Computed values

Ta2Mn3Ge (space group R-3m), spin-parallel state by AM05 → volume 13.2 Å³ per atom
C2H8AgAsF6N2 (space group Pnma) by r2SCAN+rVV10 → hole mass (along b) 2.9 m_e, hole mass (along a) 6.0 m_e, hole mass (along c) 12 m_e
Si5GeSn4 (space group I-4m2), at 8 GPa by GFN1-xTB (tight binding) → lowest optical phonon at the zone centre (negative if imaginary) -63.78 cm⁻¹
amorphous Se50In20S16Ge14 by DFT (r2SCAN) (remark: a learned potential made the glass) → static dielectric constant 12.6
CaSc2O4 (space group Fd-3m) by DFT (r2SCAN) → field gradient's asymmetry (O) 0.00, quadrupole coupling size (O) 1.12 MHz, highest NQR line (O) 0.336 MHz
BaBiO(AsO4) (space group P-1) by DFT (r2SCAN) → electronic permittivity 3.57, ionic permittivity 9.07, refractive index 1.89, birefringence 0.146, reflectance below the gap 0.095, electronic polarisability 15.2 Å³ per formula unit
Cu2AlFeS4 (space group I-4) by DFT-PBEsol → energy of formation -0.57 eV per atom
Rb2Ti4H3F21 (space group P-1) by DFT (r2SCAN) → gap slope with pressure -77.0 meV/GPa, calculated gap slope with log volume 0.85 eV, calculated least direct gap slope with log volume 0.81 eV, hydrostatic bulk modulus 11.1 GPa
Y2PtCu3Ge4 (space group P-4m2) by DFT (r2SCAN) → colour CIELAB (L*) 77, colour CIELAB (a*) 3, colour CIELAB (b*) -1, colour CIELAB (C*) 3
4H-silicon carbide (space group P63mc), (H_i + O_i) complex by hybrid DFT (HSE06) → transition level above valence band (+1/-1) 2.42 eV, transition level below conduction band (+1/-1) 0.72 eV
(001)-oriented TbMoO4F surface (space group P21/c), outermost layer O, subsurface F (out of OF), O (out of OF) and Mo, from the bulk band edges by DFT (r2SCAN) (remark: 4f levels left out) → surface ionization energy 9.04 eV
Y3MgZn2 (space group P4/mmm) by DFT (r2SCAN) → colour CIELAB (L*) 78, colour CIELAB (a*) -1, colour CIELAB (b*) 4, colour CIELAB (C*) 4
C26H22Br2N2O2 (space group P-1) by r2SCAN+rVV10 → hole mass (at 6° from [1−10]) 6.5 m_e, hole mass (at 14° from [110]) 9.0 m_e, hole mass (at 7° from the normal to the ab plane) 28 m_e
CsSm(CO3)2 (space group C2/c), interstitial Cs by DD-RSH-CAM (remark: further charges may be stable; 4f levels left out) → transition level above valence band (+1/0) 7.30 eV, transition level below conduction band (+1/0) 1.50 eV
HfZrB4 (space group Pmmm) by DFT (r2SCAN) → elastic Debye temperature 811.2 K
NiAs-type FeSb (space group P63/mmc), (11-22) surface, ending in half a plane of Fe over Sb, Fe and Sb by DFT (r2SCAN) → moment within spheres of topmost atoms (Fe) 2.42 μB
Sc3Ni2Ga3 (space group P-62m) by DFT (r2SCAN) → interband ε2 (3 eV) 13, interband ε2 (5 eV) 7.7
Ca2Be(SO4)F4 (space group Amm2) by a hybrid's calculation of manganese's light (HSE06 ΔSCF on r2SCAN+U's structure, scaled to measurement) → energy of Mn²⁺'s emission 2.56 eV
CuAsTe3 (space group Cmc21) by MACE-MPA-0 (machine-learned potential) (remark: doubtful: the cell is unstable against strain in DFT) → shear modulus (Hill average) 11.18 GPa, Young's modulus (Hill average) 30.95 GPa, Poisson's ratio (Hill average) 0.384, longitudinal speed of sound in a polycrystal 3.151 km/s, transverse speed of sound in a polycrystal 1.366 km/s, elastic Debye temperature 149.7 K
orthorhombic GeS (100) deposited on orthorhombic BiF3 (100) by r2SCAN+rVV10 → work of separation 0.47 J/m², shortest distance across 2.75 Å, interface dipole -0.23 eV
BaPt3Ge2 (space group C2/m) by DFT (r2SCAN) → states at the Fermi level 0.44 per eV per atom
Rb2CoMnCl6 (space group R-3m) by hybrid DFT (HSE06) → calculated band gap 4.08 eV
(11-20)-oriented NiB4 surface (space group R-3m), 8.7 Å thick by DFT-PBEsol → density of states within about 0.2 eV of the Fermi level 0.214 states/eV per atom
Co4Ga3Sn (space group R-3m) by DFT (r2SCAN) (remark: metallic, and in good metals electrons carry most of the heat) → bulk over shear modulus 2.23, longitudinal sound speed 5.33 km/s, transverse sound speed 2.82 km/s, mean sound speed 3.15 km/s, Debye temperature 404 K, minimum lattice thermal conductivity 1.1 W/(m K)